We ran r2SCAN meta-GGA on AlAsO4 (space group P3121, #152) and found that its linear pressure coefficient of E_g is 48.9 meV/GPa, its calculated hydrostatic deformation potential of the gap (dE_g/dlnV) is -1.67 eV, its calculated slope of the minimum direct gap vs. ln(V/V_0) is -1.98 eV and its hydrostatic bulk modulus is 34.2 GPa. Measurements on it find a bulk modulus of 36 GPa (low-quartz type, single crystal, single-crystal X-ray diffraction in diamond-anvil cell).

We ran r2SCAN meta-GGA on RuBaO4 (space group P21/c, #14) and found that its linear pressure coefficient of E_g is -21.8 meV/GPa, its calculated hydrostatic deformation potential of the gap (dE_g/dlnV) is 1.06 eV, its calculated slope of the minimum direct gap vs. ln(V/V_0) is 0.95 eV, its d ln M/d ln V is 0.06 and its hydrostatic bulk modulus is 48.5 GPa.

We ran r2SCAN+rVV10 on La3SbS6 (space group Cmc21, #36) and found that its linear pressure coefficient of E_g is -197 meV/GPa, its calculated hydrostatic deformation potential of the gap (dE_g/dlnV) is 8.39 eV, its calculated slope of the minimum direct gap vs. ln(V/V_0) is 8.90 eV and its hydrostatic bulk modulus is 42.6 GPa.

We ran r2SCAN+rVV10 on rock-salt KBr (space group Fm-3m) and found that its linear pressure coefficient of E_g is 169 meV/GPa, its calculated hydrostatic deformation potential of the gap (dE_g/dlnV) is -2.98 eV, its calculated slope of the minimum direct gap vs. ln(V/V_0) is -2.98 eV and its hydrostatic bulk modulus is 17.6 GPa. Experimentally, KBr (Fm-3m) has a pressure slope of the gap of 180 meV/GPa (NaCl structure, from shift of lowest exciton absorption peak, up to 3 kbar, UV absorption under pressure) and a bulk modulus of 15.1 GPa (rock salt, single crystal, from stiffness constants).

We ran r2SCAN meta-GGA on BaCuSe2O6 (space group C2/c, #15) and found that its linear pressure coefficient of E_g is 3.4 meV/GPa, its calculated hydrostatic deformation potential of the gap (dE_g/dlnV) is -0.12 eV, its calculated slope of the minimum direct gap vs. ln(V/V_0) is -0.01 eV, its d ln M/d ln V is -0.03 and its hydrostatic bulk modulus is 35.9 GPa.

We ran r2SCAN meta-GGA on CuTb3GeSe7 (space group P63, #173) (remark: 4f levels left out) and found that its linear pressure coefficient of E_g is 15.9 meV/GPa, its calculated hydrostatic deformation potential of the gap (dE_g/dlnV) is -0.87 eV, its calculated slope of the minimum direct gap vs. ln(V/V_0) is -0.97 eV and its hydrostatic bulk modulus is 54.4 GPa.

When sillenite CoBi12O20 is calculated with r2SCAN+U, the linear pressure coefficient of E_g is -67.4 meV/GPa, the calculated hydrostatic deformation potential of the gap (dE_g/dlnV) is 4.19 eV, the calculated slope of the minimum direct gap vs. ln(V/V_0) is 4.19 eV, the d ln M/d ln V is 0.01 and the hydrostatic bulk modulus is 62.2 GPa.

We ran r2SCAN meta-GGA on β-Cu2BaS2 and found that its linear pressure coefficient of E_g is -21.5 meV/GPa, its calculated hydrostatic deformation potential of the gap (dE_g/dlnV) is 1.56 eV, its calculated slope of the minimum direct gap vs. ln(V/V_0) is 1.56 eV and its hydrostatic bulk modulus is 72.5 GPa.

We ran r2SCAN+rVV10 on C26H16CuN4O4 (space group P-1, #2) and found that its linear pressure coefficient of E_g is -26.8 meV/GPa, its calculated hydrostatic deformation potential of the gap (dE_g/dlnV) is 0.32 eV, its calculated slope of the minimum direct gap vs. ln(V/V_0) is 1.19 eV and its hydrostatic bulk modulus is 11.9 GPa.

We ran r2SCAN+rVV10 on C20H20AgF6N4P (space group I-4, #82) and found that its linear pressure coefficient of E_g is -210 meV/GPa, its calculated hydrostatic deformation potential of the gap (dE_g/dlnV) is 2.34 eV, its calculated slope of the minimum direct gap vs. ln(V/V_0) is 2.35 eV and its hydrostatic bulk modulus is 11.2 GPa.

We ran r2SCAN+rVV10 on KGdS2 (space group R-3m) and found that its linear pressure coefficient of E_g is -45.6 meV/GPa, its calculated hydrostatic deformation potential of the gap (dE_g/dlnV) is 2.16 eV, its calculated slope of the minimum direct gap vs. ln(V/V_0) is 2.16 eV, its d ln M/d ln V is 0.01 and its hydrostatic bulk modulus is 47.5 GPa.

We ran r2SCAN+rVV10 on KAs2 (space group C2/m, #12) and found that its linear pressure coefficient of E_g is 75.4 meV/GPa, its calculated hydrostatic deformation potential of the gap (dE_g/dlnV) is -1.92 eV, its calculated slope of the minimum direct gap vs. ln(V/V_0) is -1.87 eV and its hydrostatic bulk modulus is 25.4 GPa.

When CdC7H2O6·3H2O (space group P1, #1) is calculated with r2SCAN meta-GGA, the linear pressure coefficient of E_g is -65.2 meV/GPa, the calculated hydrostatic deformation potential of the gap (dE_g/dlnV) is 1.31 eV, the calculated slope of the minimum direct gap vs. ln(V/V_0) is 1.22 eV and the hydrostatic bulk modulus is 20.0 GPa.

When CrSnAsO6 (space group P42nm) is calculated with r2SCAN+U, the linear pressure coefficient of E_g is 32.3 meV/GPa, the calculated hydrostatic deformation potential of the gap (dE_g/dlnV) is -7.24 eV, the calculated slope of the minimum direct gap vs. ln(V/V_0) is -7.56 eV, the d ln M/d ln V is 0.15 and the hydrostatic bulk modulus is 224 GPa.

We ran r2SCAN meta-GGA on CrTiVS4 (space group Cm) and found that its linear pressure coefficient of E_g is -13.4 meV/GPa, its calculated hydrostatic deformation potential of the gap (dE_g/dlnV) is 1.03 eV, its calculated slope of the minimum direct gap vs. ln(V/V_0) is 1.10 eV, its d ln M/d ln V is 0.73 and its hydrostatic bulk modulus is 76.6 GPa.

We ran r2SCAN meta-GGA on TiK2Si6O15 (space group P-1, #2) and found that its linear pressure coefficient of E_g is 49.8 meV/GPa, its calculated hydrostatic deformation potential of the gap (dE_g/dlnV) is -3.33 eV, its calculated slope of the minimum direct gap vs. ln(V/V_0) is -3.17 eV and its hydrostatic bulk modulus is 66.9 GPa.

We ran r2SCAN+rVV10 on Hg3Ta2SO4F10 (space group Fdd2, #43) and found that its linear pressure coefficient of E_g is 18.6 meV/GPa, its calculated hydrostatic deformation potential of the gap (dE_g/dlnV) is -0.49 eV, its calculated slope of the minimum direct gap vs. ln(V/V_0) is -0.53 eV and its hydrostatic bulk modulus is 26.6 GPa.

We ran r2SCAN+rVV10 on AgBiP2Se6 (space group R-3) and found that its linear pressure coefficient of E_g is -34.6 meV/GPa, its calculated hydrostatic deformation potential of the gap (dE_g/dlnV) is 0.80 eV, its calculated slope of the minimum direct gap vs. ln(V/V_0) is 1.55 eV and its hydrostatic bulk modulus is 23.2 GPa.

We ran r2SCAN+U on Mo2TbNa3O6 (space group C2/m, #12) (remark: 4f levels left out; 4f moments left out) and found that its linear pressure coefficient of E_g is 64.8 meV/GPa, its calculated hydrostatic deformation potential of the gap (dE_g/dlnV) is -6.48 eV, its calculated slope of the minimum direct gap vs. ln(V/V_0) is -6.45 eV, its d ln M/d ln V is 0.20 and its hydrostatic bulk modulus is 100 GPa.

When ScMg2BiO6 (space group R3, #146) is calculated with r2SCAN meta-GGA, the linear pressure coefficient of E_g is 28.6 meV/GPa, the calculated hydrostatic deformation potential of the gap (dE_g/dlnV) is -4.36 eV, the calculated slope of the minimum direct gap vs. ln(V/V_0) is -4.49 eV and the hydrostatic bulk modulus is 152 GPa.

When CrBa3N4 (space group Pnma, #62) is calculated with r2SCAN meta-GGA, the linear pressure coefficient of E_g is -8.2 meV/GPa, the calculated hydrostatic deformation potential of the gap (dE_g/dlnV) is 0.61 eV, the calculated slope of the minimum direct gap vs. ln(V/V_0) is 0.61 eV and the hydrostatic bulk modulus is 75.0 GPa.

We ran r2SCAN+rVV10 on RuLi2Br6 (space group P-31m, #162) and found that its linear pressure coefficient of E_g is -82.8 meV/GPa, its calculated hydrostatic deformation potential of the gap (dE_g/dlnV) is 1.31 eV, its calculated slope of the minimum direct gap vs. ln(V/V_0) is 1.32 eV, its d ln M/d ln V is 0.31 and its hydrostatic bulk modulus is 15.8 GPa.

When GaAgS2 (space group Pna21, #33) is calculated with r2SCAN meta-GGA, the linear pressure coefficient of E_g is 45.7 meV/GPa, the calculated hydrostatic deformation potential of the gap (dE_g/dlnV) is -3.08 eV, the calculated slope of the minimum direct gap vs. ln(V/V_0) is -3.08 eV and the hydrostatic bulk modulus is 67.2 GPa. Experimentally, GaAgS2 (chalcopyrite, I-42d) has a bulk modulus of 67 GPa.

When ordered Cd0.25Zn0.75O (space group Pmn21, #31) is calculated with r2SCAN meta-GGA, the linear pressure coefficient of E_g is 4.8 meV/GPa, the calculated hydrostatic deformation potential of the gap (dE_g/dlnV) is -0.66 eV, the calculated slope of the minimum direct gap vs. ln(V/V_0) is -0.66 eV and the hydrostatic bulk modulus is 138 GPa.

When BaP2 (space group P21/c, #14) is calculated with r2SCAN+rVV10, the linear pressure coefficient of E_g is -21.4 meV/GPa, the calculated hydrostatic deformation potential of the gap (dE_g/dlnV) is 0.88 eV, the calculated slope of the minimum direct gap vs. ln(V/V_0) is 0.88 eV and the hydrostatic bulk modulus is 41.3 GPa.

When Mn2SrBa4O9 (space group P321, #150) is calculated with r2SCAN+U, the linear pressure coefficient of E_g is 18.8 meV/GPa, the calculated hydrostatic deformation potential of the gap (dE_g/dlnV) is -1.75 eV, the calculated slope of the minimum direct gap vs. ln(V/V_0) is -1.75 eV, the d ln M/d ln V is 0.29 and the hydrostatic bulk modulus is 92.9 GPa.

When InAgBa2O4 (space group P4/mmm, #123) is calculated with r2SCAN meta-GGA, the linear pressure coefficient of E_g is 9.7 meV/GPa, the calculated hydrostatic deformation potential of the gap (dE_g/dlnV) is -0.86 eV, the calculated slope of the minimum direct gap vs. ln(V/V_0) is -6.78 eV and the hydrostatic bulk modulus is 88.3 GPa.

We ran r2SCAN meta-GGA on TmSeO3F (space group P21/c, #14) (remark: 4f levels left out) and found that its linear pressure coefficient of E_g is -5.2 meV/GPa, its calculated hydrostatic deformation potential of the gap (dE_g/dlnV) is 0.37 eV, its calculated slope of the minimum direct gap vs. ln(V/V_0) is 0.57 eV and its hydrostatic bulk modulus is 71.9 GPa.

We ran r2SCAN+rVV10 on ordered ZnBr0.5Cl1.5 (space group Pmm2, #25) and found that its linear pressure coefficient of E_g is 53.8 meV/GPa, its calculated hydrostatic deformation potential of the gap (dE_g/dlnV) is -1.02 eV, its calculated slope of the minimum direct gap vs. ln(V/V_0) is -0.58 eV and its hydrostatic bulk modulus is 18.9 GPa.

We ran r2SCAN meta-GGA on SrMgP3O2N5 (space group P21/c) and found that its linear pressure coefficient of E_g is 40.3 meV/GPa, its calculated hydrostatic deformation potential of the gap (dE_g/dlnV) is -4.21 eV, its calculated slope of the minimum direct gap vs. ln(V/V_0) is -4.21 eV and its hydrostatic bulk modulus is 104 GPa.

When Zn2GeSe4 (space group I-4, #82) is calculated with r2SCAN meta-GGA, the linear pressure coefficient of E_g is 48.3 meV/GPa, the calculated hydrostatic deformation potential of the gap (dE_g/dlnV) is -2.14 eV, the calculated slope of the minimum direct gap vs. ln(V/V_0) is -2.14 eV and the hydrostatic bulk modulus is 44.4 GPa.

When NiTe4O12 (space group P1, #1) is calculated with r2SCAN+U, the linear pressure coefficient of E_g is 18.5 meV/GPa, the calculated hydrostatic deformation potential of the gap (dE_g/dlnV) is -1.91 eV, the d ln M/d ln V is -0.04 and the hydrostatic bulk modulus is 103 GPa.